DFT results

r2SCAN+rVV10 gives hexagonal SrPd₅ (10-10) grown on orthorhombic Ta₅B₆ (010) a minimum distance across the interface d_min of 2.05 angstrom.
r2SCAN+rVV10 gives monolayer WSSe (S side down) in contact with Sb (01-12) an energy per unit area to separate the interface into unrelaxed slabs of 0.345 J/m², a contact work function of 4.291 eV and a VL shift on addition of the two-dimensional layer of -0.586 eV.
r2SCAN+rVV10 gives Ce₂SeS₂ (#71) a V/N of 31.7 Å³ per atom.
r2SCAN meta-GGA gives NaCl-type DyS a mean Bader atomic volume of dysprosium of 16.2 Å³ and a mean Bader atomic volume of sulfur of 25.4 Å³.
HSE06 hybrid DFT predicts that Bi₂CoFeO₆ (#99) has a maximum absolute site-projected moment within Fe spheres of 3.74 μ_B, a maximum absolute site-projected moment within Co spheres of 2.83 μ_B and a maximum absolute site-projected moment within O spheres of 0.34 μ_B.
r2SCAN meta-GGA predicts that U₃Au₃Sn₄ (#220) has a ΔHf of -0.41 eV per atom.
r2SCAN+U gives NiTeO₃ (#62) a net magnetic moment μ of 0.00 μ_B/atom.
r2SCAN meta-GGA predicts that Ru₂RhAl₃ (#123) has a DOS near EF (about ±0.2 eV) of 0.572 states/eV per atom.
r2SCAN meta-GGA gives PbGaNpO₅ (#15) an energy above the ground-state hull of 63 meV/atom, a crystal binding energy relative to isolated atoms of 5.41 eV per atom, a crystallographic density Dx of 7.95 g cm⁻³ and an energy of formation including the spin-orbit interaction of -2.355 eV per atom.
r2SCAN meta-GGA predicts that Co₃Pd (#187) (remark: metallic, and in good metals electrons carry most of the heat) has a bulk-to-shear modulus ratio of 2.39, a longitudinal acoustic velocity of 5.72 km s⁻¹, a transverse wave speed cT of 2.97 km s⁻¹, an average elastic wave velocity vm of 3.32 km s⁻¹, a Debye temperature TD of 432 K and a minimum lattice contribution to the thermal conductivity of 1.2 W/(m K).
r2SCAN+rVV10 with HSE06 band edges gives P4mm BaTiO3(100) on R-3m NaTmS2(10-14) (remark: 4f levels left out) a VBO (BaTiO₃ relative to NaTmS₂) of -1.80 eV and a CBO (BaTiO₃ relative to NaTmS₂) of -1.68 eV.
r2SCAN+D3(BJ) predicts that monoclinic InVO4 (C2/m) has a ΔHf of -2.26 eV per atom.
r2SCAN meta-GGA predicts that AgAuSn₄ (#119) has a density of states at the Fermi energy of 0.44 per eV per atom.
r2SCAN with HSE06 band edges predicts that a vacant O site in Bi₂Ti₂O₇ (#12) (crystallographic position 8j, x/a = 0.23, y/b = 0.33, z/c = 0.74) (remark: further charges may be stable) has a transition level (+2/0) above Ev of 2.89 eV, a transition level (+2/0) below Ec of 0.97 eV, an acceptor ionization energy (0/−1) of 3.27 eV, an acceptor level (0/−1) below Ec of 0.59 eV, a double acceptor level (−1/−2) above Ev of 3.54 eV and a double acceptor level (−1/−2) below Ec of 0.32 eV.
r2SCAN shifted to the HSE06 gap gives Rb₃TcH₈ (#121) a refractive index at 589 nm (E ⊥ c) of 1.83 and a refractive index along the c axis at 589 nm of 1.80.
r2SCAN meta-GGA gives GaMo₄Se₄S₄ (#216) (remark: without LO-TO splitting) a maximum zone-center phonon frequency (no LO-TO splitting) of 455 cm⁻¹.
r2SCAN meta-GGA gives Y₂Mg₃Cu (#166) a mean net atomic charge of Y from Bader analysis of 1.17 e and a mean net atomic charge of Cu from Bader analysis of -2.40 e.
r2SCAN meta-GGA gives Mn₃CoSi₄ (#146) a saturation magnetisation μ_0M_s of 0.79 T and a degree of spin polarisation at the Fermi energy of -58 %.
r2SCAN + SOC gives negative charge carriers (e⁻) in MgMo₃S₄ (#2) (remark: The undoped crystal's own electrons and holes change the coefficient by 10 μV/K or more up to 10¹⁸ per cm³ at 900 K, and the second set's often at heavier doping and lower temperature too. Those values hang on the gap, and on giving electrons and holes the same relaxation time. r2SCAN usually makes a gap too narrow. HSE06 gives these bands a gap of 1.89 eV) a maximum power factor per unit relaxation time (PF/τ) at 300 K of 19 ×10¹⁰ W/(m K² s), a maximum power factor per unit relaxation time (PF/τ) at 600 K of 28 ×10¹⁰ W/(m K² s) and a maximum power factor per unit relaxation time (PF/τ) at 900 K of 31 ×10¹⁰ W/(m K² s).
HISS predicts that ordered Sr₀.₂Ca₀.₈Ag (#123) ((001) biaxial strain, ε = -0.5%) has a calculated band gap of 0.00 eV.
r2SCAN meta-GGA predicts that BaHf₅Sn₃ (#47) has a ΔHf of -0.34 eV per atom.
r2SCAN meta-GGA predicts that NbWMo₃ (#12) has an ε′(633 nm) of -1.9 and an imaginary part of the dielectric function at 633 nm of 28.
r2SCAN meta-GGA gives BaCaGa4O8 (P-31m) an energy above the ground-state hull of 0.0 meV/atom, a crystal binding energy relative to isolated atoms of 5.19 eV per atom and a crystallographic density Dx of 5.07 g cm⁻³.
r2SCAN meta-GGA gives La₃Pd₄Ge₂ (#12) a bulk elastic modulus of 89 GPa.
r2SCAN meta-GGA gives Sr₂Ag₂TeSF₂ (#99) a modulus of rigidity of 27.4 GPa, an E-modulus of 71.1 GPa, a Poisson's coefficient ν of 0.29, a crystallographic density Dx of 5.88 g cm⁻³, a hydrostatic bulk modulus of 57.2 GPa and an A^U of 0.42.
PBE0 predicts that In2Te3 (Imm2) has a calculated direct gap Eg^dir of 1.63 eV. Experimentally, In2Te3 (F-43m) has a smallest direct gap of 1.14 eV (298 K).
r2SCAN meta-GGA predicts that Ti₄V₃Mn₅ (#38) has a saturation magnetisation μ_0M_s of 0.28 T and a degree of spin polarisation at the Fermi energy of -2 %.
r2SCAN meta-GGA gives a (001) film of NiAu (about 14 Å thick, with Cu for the outermost Au) a DOS near EF (about ±0.2 eV) of 0.703 states/eV per atom, a spin polarization near the Fermi level of -53.10 % and a largest on-site spin moment of 0.662 μ_B.
r2SCAN meta-GGA gives Y₃ScMg₄ (#123) a logarithmic volume derivative of the magnetic moment of 1.07 and a hydrostatic bulk modulus of 45.4 GPa.
r2SCAN meta-GGA gives Ba2Br5 (Ibam) (-2.25% biaxial strain in the (001) plane, other dimensions held) a lowest zone-center optical phonon frequency (negative if imaginary) of 46.16 cm⁻¹.
HSE06 hybrid DFT predicts that Na3ErSc2Se6 (C2/m) (remark: 4f levels left out) has a calculated direct gap Eg^dir of 2.98 eV.
r2SCAN meta-GGA gives Li (Im-3m) a bulk elastic modulus of 13 GPa. When it is measured, the bulk modulus is 12.4 GPa (from measured elastic constants).